Simulation summary

According to GGA-PBEsol, γ-CuI (pressure: 2 GPa) has a volume of 25.1 A^3/atom. As measured, CuI (F-43m) at ambient pressure has a volume of 27.74 Å³/atom (diffraction).
At the GFN1-xTB (tight binding) level, GeSi7 (Pm) shows a volume of 22.3 A^3/atom.
According to r2SCAN meta-GGA, Ba<sub>2</sub>F<sub>7</sub>In (No. 14) has a volume of 16.1 A^3/atom.
At the SOGGA level, CoMnNi<sub>10</sub> (No. 12) shows a volume of 10.4 A^3/atom.
At the r2SCAN meta-GGA level, SrRuRhB2 (I-4m2) shows a volume of 16.5 A^3/atom.
According to r2SCAN meta-GGA, F<sub>6</sub>IrLiRb<sub>2</sub> (No. 225) has a volume of 14.0 A^3/atom.
At the r2SCAN+rVV10 level, C<sub>10</sub>H<sub>8</sub>N<sub>2</sub>O<sub>8</sub> (No. 14) shows a volume of 9.2 A^3/atom.
According to r2SCAN+rVV10, F<sub>6</sub>GaPd (No. 12) has a volume of 12.2 A^3/atom.
At the r2SCAN meta-GGA level, Nb<sub>3</sub>Ti<sub>5</sub> (No. 25) shows a volume of 17.7 A^3/atom.
At the r2SCAN+U level, LiNiO<sub>4</sub>Ru (No. 74) shows a volume of 10.6 A^3/atom.
According to r2SCAN+rVV10, BaCuSb<sub>2</sub> (No. 63) has a volume of 27.4 A^3/atom.
According to GGA-PBEsol, AlMn<sub>3</sub>Te<sub>6</sub> (No. 6) (pressure: 3 GPa) has a volume of 23.7 A^3/atom.
According to r2SCAN meta-GGA, FeGe<sub>2</sub>IrLa (No. 119) has a volume of 18.6 A^3/atom.
At the DFT-LDA level, GeHfNi<sub>2</sub> (No. 194) shows a volume of 13.5 A^3/atom.
According to r2SCAN meta-GGA, C<sub>9</sub>Hf<sub>2</sub>KTa<sub>7</sub> (No. 123) has a volume of 12.8 A^3/atom.
At the r2SCAN meta-GGA level, a substitutionally disordered alloy of ZnSn<sub>0.5</sub>Si<sub>0.5</sub>P<sub>2</sub> (No. 122) shows a volume of 20.7 A^3/atom.